Computed values

* tetragonal Ca3 Ga4 Sc1 [P4/mmm]: DFT-r2SCAN average volume per atom 22.7 Å3/atom
* CuGaF4 [P-43m], at 4 GPa: DFT (LDA) average volume per atom 13.2 Å3/atom
* orthorhombic Cu1 Rb1 S4 Y2 [Cmcm]: DFT-r2SCAN average volume per atom 23.4 Å3/atom
* monoclinic Ag1 F5 Ru1 [C2/c]: DFT-r2SCAN average volume per atom 15.3 Å3/atom
* Sr2SiS4 [Pnma]: DFT-r2SCAN average volume per atom 28.1 Å3/atom
* tetragonal Ag5 Zr4 [I4/mmm]: DFT-r2SCAN average volume per atom 20.0 Å3/atom
* Mg3Ni2Pd4Sb3 [Imm2]: DFT-PBEsol average volume per atom 16.0 Å3/atom
* orthorhombic Pd1 S3 Si1 [Pmma]: rev-vdW-DF2 average volume per atom 20.6 Å3/atom
* ScZrAuZn [Pmm2]: DFT-r2SCAN average volume per atom 19.0 Å3/atom
* tetragonal K2 Se6 Sn2 Zn1 [P4/ncc]: vdW-DF2 average volume per atom 33.4 Å3/atom; vs measured: volume = 29.55 Å³/atom (293 K, diffraction)
* Zn2ZrTiN4 [Pc]: DFT-r2SCAN average volume per atom 11.5 Å3/atom
* monoclinic Co1 Pt1 Se4 [P2/m]: r²SCAN+rVV10 average volume per atom 19.1 Å3/atom
* Pb2SnZnS4 [Pm]: MS2 average volume per atom 27.4 Å3/atom
* tetragonal Cd2 In1 Na1 O4 [I-42m]: DFT-r2SCAN average volume per atom 16.0 Å3/atom
* InGa4P5 [I-4m2]: PET-OMat-S+D3(BJ) (machine-learned potential) average volume per atom 21.2 Å3/atom
* tetragonal Ag1 Au1 Sn1 [I4mm]: OFR2 average volume per atom 19.5 Å3/atom
* AlB3As4 [R3m]: SevenNet-0 (machine-learned potential) average volume per atom 15.8 Å3/atom
* orthorhombic Co4 Fe1 Mn3 [Pmm2]: MACE-MPA-0 (machine-learned potential) average volume per atom 10.7 Å3/atom
* trigonal B1 In3 N2 P2 [P3m1], -1.2% (0001) biaxial strain: DFT-r2SCAN average volume per atom 16.8 Å3/atom
* HgZnSSe [R3m], -1% biaxial strain in the (0001) plane: Stillinger-Weber (force field) average volume per atom 23.6 Å3/atom
* monoclinic Ac1 La3 Ru1 [C2/m]: DFT-r2SCAN average volume per atom 35.9 Å3/atom
* hexagonal Al1 B8 Mg2 Ta1 [P6/mmm]: DFT-r2SCAN average volume per atom 9.1 Å3/atom
* orthorhombic Fe1 Ge2 Y1 [Pnma]: DFT-r2SCAN average volume per atom 18.1 Å3/atom
* orthorhombic As1 Ba2 P1 Si1 [Pmmn]: r²SCAN+rVV10 average volume per atom 29.6 Å3/atom